{"formula": "hexagonal TaRu3 intermetallic", "sg": "P-6m2, no. 187", "xc": "r2SCAN meta-GGA", "isochoric heat capacity (50 K) [J/(mol K)]": 26.0, "isochoric heat capacity (100 K) [J/(mol K)]": 63.6, "isochoric heat capacity (200 K) [J/(mol K)]": 88.0, "isochoric heat capacity (298 K) [J/(mol K)]": 94.4, "isochoric heat capacity (600 K) [J/(mol K)]": 98.4, "isochoric heat capacity (1000 K) [J/(mol K)]": 99.2}
{"formula": "trigonal La7YCo3 intermetallic", "sg": "P3m1, no. 156", "xc": "r2SCAN meta-GGA", "energy above hull [meV/atom]": 110, "cohesive energy [eV/atom]": 4.12, "states at Fermi level [per eV per atom]": 1.15, "unenhanced Sommerfeld coefficient [mJ/(mol K²)]": 29.8, "density [g/cm³]": 5.88}
{"formula": "monoclinic Mn2O3F", "sg": "C2, no. 5", "xc": "r2SCAN+U", "energy above hull [meV/atom]": 42, "states at Fermi level [per eV per atom]": 0.08, "unenhanced Sommerfeld coefficient [mJ/(mol K²)]": 1.14, "density [g/cm³]": 4.89}
{"formula": "orthorhombic Pd3In2Sb (palladium indium antimonide)", "sg": "Cmcm, no. 63", "xc": "r2SCAN meta-GGA", "energy above hull [meV/atom]": 23, "cohesive energy [eV/atom]": 3.78, "states at Fermi level [per eV per atom]": 0.43, "unenhanced Sommerfeld coefficient [mJ/(mol K²)]": 6.06, "density [g/cm³]": 9.18, "formation energy with spin-orbit coupling [eV/atom]": -0.505}
{"formula": "monoclinic InNbS3 (indium niobium sulfide)", "sg": "P21/m, no. 11", "xc": "PBEsol+DMFT", "electronic heat capacity coefficient γ [mJ/(mol K²)]": 2.375}
{"formula": "tetragonal SrCaNi8Sn4 intermetallic", "sg": "I422, no. 97", "xc": "PBEsol+DMFT", "electronic heat capacity coefficient γ [mJ/(mol K²)]": 27.01}
{"formula": "antiperovskite Ca3SbN", "xc": "r2SCAN meta-GGA", "isochoric heat capacity (50 K) [J/(mol K)]": 31.0, "isochoric heat capacity (100 K) [J/(mol K)]": 69.0, "isochoric heat capacity (200 K) [J/(mol K)]": 102.0, "isochoric heat capacity (298 K) [J/(mol K)]": 113.0, "isochoric heat capacity (600 K) [J/(mol K)]": 121.5, "isochoric heat capacity (1000 K) [J/(mol K)]": 123.5}
{"formula": "orthorhombic nickel tellurite (NiTeO3)", "sg": "Pnma, no. 62", "xc": "harmonic phonons (r2SCAN+U, with PBEsol+U's Born charges)", "ratio of the lowest phonon gap's upper edge to its lower (1 if there is no gap) by r2SCAN+U": 1.12, "zero-point energy by r2SCAN+U [meV per atom]": 60.7, "vibrational entropy at 298 K by r2SCAN+U [J/(mol K)]": 104.0, "harmonic heat capacity at 298 K by r2SCAN+U [J/(mol K)]": 99.0}
{"formula": "cubic iridium ditelluride", "sg": "Pa-3, no. 205", "case": "spin-orbit: if heavy", "xc": "Eliashberg theory (on r2SCAN's linear response, with PBEsol's spin-orbit correction)", "superconducting temperature by isotropic Eliashberg theory [K]": 9.6, "superconducting temperature by anisotropic Eliashberg theory in r2SCAN, with any correction for spin-orbit coupling [K]": 10.3, "electron-phonon coupling λ": 1.27, "logarithmic mean energy of the phonons that couple in r2SCAN, with any correction for spin-orbit coupling [meV]": 9.5, "Sommerfeld coefficient γ in r2SCAN, with any correction for spin-orbit coupling [mJ/(mol K²)]": 13.13, "London penetration depth without defects in r2SCAN, with any correction for spin-orbit coupling [nm]": 88, "measured": "IrTe2 (C2/m): Sommerfeld coefficient 1.8 mJ/(mol K²) (at low temperatures, from the heat capacity, on a polycrystal)"}
{"formula": "amorphous B36Ni64", "xc": "r2SCAN meta-GGA", "remark": "a learned potential made the glass", "vibrational entropy at 300 K [k_B per atom]": 2.67, "zero-point energy [meV/atom]": 57.6}
{"formula": "cubic Nb3Ru intermetallic", "sg": "Fm-3m, no. 225", "xc": "PBEsol+DMFT", "electronic heat capacity coefficient γ [mJ/(mol K²)]": 5.980}
{"formula": "orthorhombic V2Mn3Al intermetallic", "sg": "Cmmm, no. 65", "case": "-0.8% uniaxial strain along [100]", "xc": "PBEsol+DMFT", "electronic heat capacity coefficient γ [mJ/(mol K²)]": 49.062}
{"formula": "Bi2GaO5", "sg": "C2/c", "xc": "r2SCAN meta-GGA", "energy above hull [meV/atom]": 87, "cohesive energy [eV/atom]": 4.09, "states at Fermi level [per eV per atom]": 0.08, "unenhanced Sommerfeld coefficient [mJ/(mol K²)]": 1.60, "density [g/cm³]": 7.61, "formation energy with spin-orbit coupling [eV/atom]": -1.272}
{"formula": "Y2Zr3Si4", "sg": "P21/c", "xc": "r2SCAN, harmonic", "ratio of the lowest phonon gap's upper edge to its lower (1 if there is no gap) by r2SCAN": 1.12, "zero-point energy by r2SCAN [meV per atom]": 39.6, "vibrational entropy at 298 K by r2SCAN [J/(mol K)]": 247.5}
{"formula": "tetragonal Ba5Bi3O (barium bismuth oxide)", "sg": "I4/mcm, no. 140", "xc": "r2SCAN+rVV10", "vibrational entropy (50 K) [J/(mol K)]": 106.2, "vibrational entropy (100 K) [J/(mol K)]": 222.3, "vibrational entropy (200 K) [J/(mol K)]": 362.7, "vibrational entropy (298 K) [J/(mol K)]": 448.2, "vibrational entropy (600 K) [J/(mol K)]": 603.0, "vibrational entropy (1000 K) [J/(mol K)]": 717.3}
{"formula": "hexagonal Am3CuGeS7", "sg": "P63, no. 173", "xc": "r2SCAN meta-GGA", "energy above hull [meV/atom]": 0.0, "cohesive energy [eV/atom]": 4.38, "states at Fermi level [per eV per atom]": 0.42, "unenhanced Sommerfeld coefficient [mJ/(mol K²)]": 11.9, "density [g/cm³]": 7.02, "formation energy with spin-orbit coupling [eV/atom]": -1.468}
{"formula": "monoclinic SnPb3Al2Zr8MgN4", "sg": "Pm, no. 6", "xc": "r2SCAN, harmonic", "ratio of the lowest phonon gap's upper edge to its lower (1 if there is no gap) by r2SCAN": 1.22, "zero-point energy by r2SCAN [meV per atom]": 41.5, "vibrational entropy at 298 K by r2SCAN [J/(mol K)]": 568}
{"formula": "orthorhombic Y5Sb2P", "sg": "Pnma, no. 62", "xc": "r2SCAN+rVV10", "energy above hull [meV/atom]": 0.0, "cohesive energy [eV/atom]": 5.09, "states at Fermi level [per eV per atom]": 0.52, "unenhanced Sommerfeld coefficient [mJ/(mol K²)]": 9.92, "density [g/cm³]": 5.71, "formation energy with spin-orbit coupling [eV/atom]": -1.233}
{"formula": "CuMg14AlO16", "sg": "P4/mmm", "xc": "r2SCAN meta-GGA", "isochoric heat capacity (50 K) [J/(mol K)]": 29, "isochoric heat capacity (100 K) [J/(mol K)]": 154, "isochoric heat capacity (200 K) [J/(mol K)]": 438, "isochoric heat capacity (298 K) [J/(mol K)]": 592, "isochoric heat capacity (600 K) [J/(mol K)]": 736, "isochoric heat capacity (1000 K) [J/(mol K)]": 774}
{"formula": "Ta3Cu3N", "sg": "Fd-3m", "xc": "r2SCAN meta-GGA", "energy above hull [meV/atom]": 54, "cohesive energy [eV/atom]": 6.18, "states at Fermi level [per eV per atom]": 0.55, "unenhanced Sommerfeld coefficient [mJ/(mol K²)]": 9.10, "density [g/cm³]": 13.4, "formation energy with spin-orbit coupling [eV/atom]": -0.421}
{"formula": "tetragonal SrIn2Sn intermetallic", "sg": "P4/mmm, no. 123", "xc": "r2SCAN meta-GGA", "energy above hull [meV/atom]": 91, "cohesive energy [eV/atom]": 2.86, "states at Fermi level [per eV per atom]": 0.52, "unenhanced Sommerfeld coefficient [mJ/(mol K²)]": 4.84, "density [g/cm³]": 6.41, "formation energy with spin-orbit coupling [eV/atom]": -0.397}
{"formula": "Mg3MoPd12", "sg": "P4/mmm", "xc": "r2SCAN meta-GGA", "energy above hull [meV/atom]": 13, "cohesive energy [eV/atom]": 4.12, "states at Fermi level [per eV per atom]": 0.74, "unenhanced Sommerfeld coefficient [mJ/(mol K²)]": 27.7, "density [g/cm³]": 9.94}
{"formula": "tetragonal HfTi2Ga2 intermetallic", "sg": "P4/mbm, no. 127", "xc": "PBEsol+DMFT", "electronic heat capacity coefficient γ [mJ/(mol K²)]": 14.815}
{"formula": "orthorhombic CSi9", "sg": "Imm2, no. 44", "xc": "PET-OMAD-S (machine-learned potential)", "lowest optical phonon at the zone centre (negative if imaginary) [cm⁻¹]": 108.8, "mean linear thermal expansion coefficient at 300 K [10⁻⁶/K]": 2.272, "mean Grüneisen parameter at 300 K": 0.372, "heat capacity at constant pressure at 300 K [J/(mol K)]": 192.7, "entropy at 298.15 K [J/(mol K)]": 187.9}
{"formula": "tetragonal Cu2RhSn intermetallic", "sg": "P4/mmm, no. 123", "xc": "r2SCAN meta-GGA", "energy above hull [meV/atom]": 98, "cohesive energy [eV/atom]": 4.27, "states at Fermi level [per eV per atom]": 0.56, "unenhanced Sommerfeld coefficient [mJ/(mol K²)]": 5.32, "density [g/cm³]": 10.16, "formation energy with spin-orbit coupling [eV/atom]": -0.144}
{"formula": "orthorhombic Cr3Co intermetallic", "sg": "Immm, no. 71", "xc": "PBEsol+DMFT", "electronic heat capacity coefficient γ [mJ/(mol K²)]": 24.776}
{"formula": "hexagonal YbCuBi intermetallic", "sg": "P63mc, no. 186", "xc": "r2SCAN meta-GGA", "isochoric heat capacity (50 K) [J/(mol K)]": 43.8, "isochoric heat capacity (100 K) [J/(mol K)]": 63.9, "isochoric heat capacity (200 K) [J/(mol K)]": 71.7, "isochoric heat capacity (298 K) [J/(mol K)]": 73.5, "isochoric heat capacity (600 K) [J/(mol K)]": 74.4, "isochoric heat capacity (1000 K) [J/(mol K)]": 74.7}
{"formula": "monoclinic Ba2In3Ge (barium indium germanide)", "sg": "Cm, no. 8", "xc": "r2SCAN meta-GGA", "energy above hull [meV/atom]": 70, "cohesive energy [eV/atom]": 3.10, "states at Fermi level [per eV per atom]": 0.39, "unenhanced Sommerfeld coefficient [mJ/(mol K²)]": 5.46, "density [g/cm³]": 6.04}
{"formula": "orthorhombic RhPt3 intermetallic", "sg": "Pmmm, no. 47", "xc": "GGA-PBEsol", "lowest optical phonon at the zone centre (negative if imaginary) [cm⁻¹]": 83.64, "mean linear thermal expansion coefficient at 300 K [10⁻⁶/K]": 8.039, "mean Grüneisen parameter at 300 K": 2.467, "heat capacity at constant pressure at 300 K [J/(mol K)]": 102.44, "entropy at 298.15 K [J/(mol K)]": 152.72}
{"formula": "trigonal SrInIrO6 (strontium indium iridium oxide)", "sg": "P-31c, no. 163", "xc": "r2SCAN meta-GGA", "energy above hull [meV/atom]": 111, "cohesive energy [eV/atom]": 4.65, "states at Fermi level [per eV per atom]": 0.50, "unenhanced Sommerfeld coefficient [mJ/(mol K²)]": 10.62, "density [g/cm³]": 6.17, "formation energy with spin-orbit coupling [eV/atom]": -1.507}
{"formula": "orthorhombic EuGe (europium germanide)", "sg": "Cmcm, no. 63", "xc": "r2SCAN meta-GGA", "energy above hull [meV/atom]": 0.0, "cohesive energy [eV/atom]": 3.84, "states at Fermi level [per eV per atom]": 0.76, "unenhanced Sommerfeld coefficient [mJ/(mol K²)]": 3.58, "density [g/cm³]": 7.13}
{"formula": "tetragonal Sc11Ge10 (scandium germanide)", "sg": "I4/mmm, no. 139", "xc": "r2SCAN meta-GGA", "energy above hull [meV/atom]": 17, "cohesive energy [eV/atom]": 4.85, "states at Fermi level [per eV per atom]": 0.51, "unenhanced Sommerfeld coefficient [mJ/(mol K²)]": 25.0, "density [g/cm³]": 5.02}